Calculated properties

Within PET-MAD, harmonic (on a structure that the potential relaxed and DFT didn't), Tl2CdSnTe4 in I-42m (element: Tl) is found to have a ratio of the lowest phonon gap's upper edge to its lower (1 if there is no gap) by a learned potential of 1.18, a zero-point energy by a learned potential of 14.4 meV per atom, a vibrational entropy at 298 K by a learned potential of 444.8 J/(mol K), a harmonic heat capacity at 298 K by a learned potential of 196.0 J/(mol K), a mean frequency of Tl's vibrations by a learned potential of 32 cm⁻¹ and a root-mean-square displacement of Tl along one axis at 298 K by a learned potential of 0.246 Å.

Experimentally, NbFeSb (F-43m) has a linear thermal expansion coefficient of 9 10⁻⁶/K (polycrystal, 99% dense, 300 to 1073 K, push-rod dilatometer). niobium iron antimonide (NbFeSb) in F-43m was studied in PBEsol, where its lowest optical phonon at the zone centre (negative if imaginary) equals 211.7 cm⁻¹, its mean linear thermal expansion coefficient at 300 K equals 6.521 10⁻⁶/K, its mean Grüneisen parameter at 300 K equals 1.620, its heat capacity at constant pressure at 300 K equals 69.09 J/(mol K) and its entropy at 298.15 K equals 83.49 J/(mol K).

defect chalcopyrite zinc aluminum selenide (ZnAl2Se4) was studied in PBEsol, where its mean linear thermal expansion coefficient at 300 K equals 7.646 10⁻⁶/K, its mean Grüneisen parameter at 300 K equals 0.610, its heat capacity at constant pressure at 300 K equals 160.37 J/(mol K) and its entropy at 298.15 K equals 231.21 J/(mol K).

Experiment gives V2C (phase not stated) a standard entropy of 59.83 J/(mol K) (298 K). V2C in P-3m1 was studied in PET-OMAD-S (machine-learned potential), where its entropy at 298.15 K equals 47.97 J/(mol K).

Within PBEsol, Ga2AsN in P-4m2 is found to have an entropy at 298.15 K of 105.64 J/(mol K).

NaAgSc2O4 in P-3m1 was studied in a learned potential, harmonic, at constant volume, on a structure that the potential relaxed and DFT didn't, where its harmonic heat capacity at 298 K by a learned potential equals 157.6 J/(mol K).

KNa3Cl4 in Pm-3m was studied in PBEsol, harmonic, where its ratio of the lowest phonon gap's upper edge to its lower (1 if there is no gap) by PBEsol equals 1, its zero-point energy by PBEsol equals 23.4 meV per atom, its vibrational entropy at 298 K by PBEsol equals 318.4 J/(mol K) and its harmonic heat capacity at 298 K by PBEsol equals 192.8 J/(mol K).

Pd5Ga3 in Cmmm was studied in PBEsol, quasi-harmonic to first order, at constant pressure, with the electrons' part, if any, where its heat capacity at constant pressure at 300 K by PBEsol equals 199.2 J/(mol K).

Sr2BeSi2O7 in P-42_1m was studied in r²SCAN, quasi-harmonic to first order, at constant pressure, with the electrons' part, if any, where its heat capacity at constant pressure at 300 K by r2SCAN equals 203 J/(mol K).

Within PBEsol, quasi-harmonic to first order, at constant pressure, ZrTi2 in P6/mmm is found to have a heat capacity at constant pressure at 300 K by PBEsol of 73.5 J/(mol K).

PrIr2Si2 in P4/nmm was studied in PBEsol, quasi-harmonic to first order, at constant pressure, where its heat capacity at constant pressure at 300 K by PBEsol equals 116.5 J/(mol K).

Within r²SCAN, quasi-harmonic to first order, at constant pressure, with the electrons' part, if any, Li2LaIn in Fm-3m is found to have a heat capacity at constant pressure at 300 K by r2SCAN of 94.4 J/(mol K).

Within a learned potential, harmonic, at constant volume, on a structure that the potential relaxed and DFT didn't, RbKNb2N4 in Pbca is found to have a harmonic heat capacity at 298 K by a learned potential of 157.6 J/(mol K).

Within PBEsol, CdMgSSe in P3m1 is found to have a lowest optical phonon at the zone centre (negative if imaginary) of 47.74 cm⁻¹, a mean linear thermal expansion coefficient at 300 K of 3.660 10⁻⁶/K, a thermal expansion coefficient across the c axis at 300 K of 5.069 10⁻⁶/K, a mean Grüneisen parameter at 300 K of 0.398, a heat capacity at constant pressure at 300 K of 92.32 J/(mol K) and an entropy at 298.15 K of 139.52 J/(mol K).

Within PET-OMAD-S (machine-learned potential), perovskite-type Sc3InB is found to have a lowest optical phonon at the zone centre (negative if imaginary) of 108.3 cm⁻¹, a mean linear thermal expansion coefficient at 300 K of 6.368 10⁻⁶/K, a mean Grüneisen parameter at 300 K of 0.767, a heat capacity at constant pressure at 300 K of 112.70 J/(mol K) and an entropy at 298.15 K of 157.60 J/(mol K).

As measured, Nb3Sn (Pm-3n) has a Sommerfeld coefficient of 54.8 mJ/(mol K²) (below 22 K, by relaxation calorimetry, on a polycrystal). Within PBEsol with the coupling to phonons, A15 niobium-three-tin is found to have a Sommerfeld coefficient γ of 82.33 mJ/(mol K²).